Y₂MnFeGe₂C in Cm, no. 8 by r2SCAN -> Mn local moment 2.56 μ_B, Fe local moment -1.86 μ_B, C local moment -0.06 μ_B
MgRh₂Bi in I4/mmm, no. 139 by r2SCAN -> bare intraband plasma frequency ħω_p 4.62 eV, lowest principal unscreened plasma frequency 3.01 eV, position of the lowest plasmon resonance 6.06 eV, −ε′/ε″ (633 nm) 0.07, solar absorptance of an opaque sample 43 %, visible transmittance T_vis at a film thickness of 10 nm 24 %
BiNiTe in Pmn2₁, no. 31 by r2SCAN -> DOS(E_F) 0.61 per eV per atom
interface between tin and InGaP₂(110) by r2SCAN with HSE06 band edges (remark: this method failed a lab check: a barrier's change between two contacts on one III–V crystal; this method failed a lab check: a barrier's change between two nitrides or other such compounds on Si or Ge) -> electron barrier height 0.87 eV, hole barrier height 0.86 eV
Rh2SiAs in Pmn21 by r2SCAN -> CIE 1976 lightness 75, CIELAB red-green coordinate a* -2, b* value 2, C* (CIELAB color) 3
cubic nickel disilicide (111) contact on cubic sodium hydride (100) by r2SCAN+rVV10 with HSE06 band edges (remark: this method failed a lab check: a barrier's change between two metals on one substrate) -> electron barrier height 1.34 eV, hole barrier height 3.55 eV
Tl₄PbPu₃O₁₂ in Im3̄m, no. 229 by r2SCAN+U -> 2p orbital population per O atom (occupied states) 4.5, centre of gravity of the occupied O 2p states with respect to the top of the valence band -2.55 eV
monoclinic CaFeO₃ by r2SCAN+U -> 3d orbital population per Fe atom (occupied states) 5.6, centre of gravity of the occupied Fe 3d states with respect to the Fermi energy -6.16 eV, 2p orbital population per O atom (occupied states) 5.1, centre of gravity of the occupied O 2p states with respect to the Fermi energy -2.84 eV
LaYCu2Ga2 in P-3m1 by r2SCAN -> electric field gradient V_zz at La -6.95 ×10²¹ V/m², η of the EFG at La 0.00, magnitude of the La quadrupole coupling constant 34.6 MHz, highest-frequency La NQR line 7.41 MHz, electric field gradient V_zz at Y 2.29 ×10²¹ V/m², η of the EFG at Y 0.00
Nb₅Ir₇ in Pmm2, no. 25 by r2SCAN -> absorption cross section per particle volume (C_abs/V) for a small sphere immersed in water, 400 to 700 nm 9.4 μm²/μm³, absorption cross section per particle volume (C_abs/V) for a small sphere immersed in water, 700 to 1350 nm 3.7 μm²/μm³
HfZrS₆ in Pm, no. 6 by r2SCAN+rVV10, without spin-orbit coupling, over all directions -> electron band mass 0.76 m0
SnPtS₃Se in C2/m, no. 12, neutral Pt(Sn) (next to 4 S and 2 Se), 48-atom simulation cell, with respect to the elemental phases by vdW-DF3-opt2 (remark: doubtful: it includes the strain energy of another functional's geometry) -> ΔE_f -0.03 eV
AsSe2 in C2 by r2SCAN+rVV10 -> ΔE_f -0.10 eV per atom
Cs3Rb2BaI6 in C2/m by r2SCAN+rVV10 -> ΔE_f -1.68 eV per atom
Ru₂Rh₉Pt in P4/mmm, no. 123 by r2SCAN -> Fermi-level density of states g(E_F) in the presence of SOC 1.11 per eV per atom, E_coh with spin-orbit coupling 5.39 eV per atom
Ag₂MgGeS₄ in I4̄, no. 82 by r2SCAN -> wavenumber ν̃ of the most intense IR line 335 1/cm, absolute infrared intensity of the most intense band 706 km/mol, sum of IR intensities 2222 km/mol, highest LO frequency of the IR-active modes 411 1/cm
PtAu₂MoO₆ in Pbcm, no. 57 by r2SCAN -> ΔE_f -0.96 eV per atom
LiCaSb in Pnma, no. 62 by r2SCAN -> hole eff. mass (a direction) 0.16 m0, m_h* along c 0.52 m0, b-axis hole mass m_h,b 0.71 m0
C₆H₅N₂NaO₆ in C2, no. 5 by r2SCAN+rVV10 -> E_exf (unrelaxed layer) 32.8 meV Å⁻², bulk interlayer spacing 5.67 Å, nearest atom-pair distance across the interlayer gap 2.00 Å
AsSeCl in P3m1, no. 156, +3% equibiaxial strain in (0001) by LDA -> lowest zone-centre optic mode frequency (negative when imaginary) 106.3 1/cm
TiAg₄ in I4/m, no. 87 by r2SCAN -> 3d orbital population per Ti atom (occupied states) 2.9, centre of gravity of the occupied Ti 3d states with respect to the Fermi energy -1.57 eV, 4d orbital population per Ag atom (occupied states) 9.8, centre of gravity of the occupied Ag 4d states with respect to the Fermi energy -5.21 eV
KPuF6 in P-31c by r2SCAN -> E_above_hull 0.0 meV/atom, E_coh 4.55 eV per atom, mass per unit volume 4.15 g/cm^3, heat of formation with spin-orbit effects included -3.430 eV per atom
GeAt₄O₁₂ in P1̄, no. 2, Hᵢ, in equilibrium with the host's decomposition products by r2SCAN with HSE06 band edges -> formation energy at the VBM for charge state +1 -1.55 eV, formation energy at the VBM for charge state 0 0.65 eV, formation energy at the VBM for charge state -1 3.12 eV
MgNi2Te3 in P6322, -1.6% biaxial strain in the (0001) plane by HSE06 -> computed bandgap 0.00 eV
InYS2 in P2, on the lattice of InBiS2 by PBEsol -> average nearest-neighbor distance 2.644 Å, mean bond length between the Y site and its 2 nearest neighbours 2.613 Å
Rb₂ZnGeSe₄ in I4̄2m, no. 121 by r2SCAN+rVV10 -> E_above_hull 7 meV/atom, E_coh 3.25 eV per atom, mass per unit volume 4.71 g/cm^3
Y2Pt4InSi3 in P-4m2 by r2SCAN -> mean atomic volume 18.2 Å³ per atom
Pb₂SeS in R3̄m, no. 166 by HSE06 -> computed lowest direct bandgap 0.76 eV; vs expt.: PbS0.5Se0.5 (alloy, Fm-3m): band gap = 0.33 eV (300 K)
tetragonal AlGaAs₂(100) [zincblende (110)] grown on cubic ceria(110) by r2SCAN+rVV10 -> work of separation 1.94 J m⁻², smallest cross-interface atomic separation 1.77 Å, interface dipole potential 1.76 eV
matlockite-type BaBrF in P4/nmm, no. 129 by r2SCAN+rVV10 and r2SCAN -> wavenumber ν̃ of the most intense IR line 207 1/cm, absolute infrared intensity of the most intense band 281 km/mol, sum of IR intensities 549 km/mol, highest LO frequency of the IR-active modes 328 1/cm
La4Al2O9 in P21/c, (001) surface, ending in 2 O over La, La, O, half a plane of O and Al by r2SCAN -> position of filled surface states above the valence band edge 0.76 eV, unoccupied surface-state position below the conduction band edge 0.29 eV, mean of the two principal surface stresses (tension positive) 0.7 N/m
4H silicon carbide (112̄0) grown on monoclinic tin niobate (100) by r2SCAN+rVV10 -> work of separation 1.14 J m⁻², smallest cross-interface atomic separation 1.79 Å, interface dipole potential 1.28 eV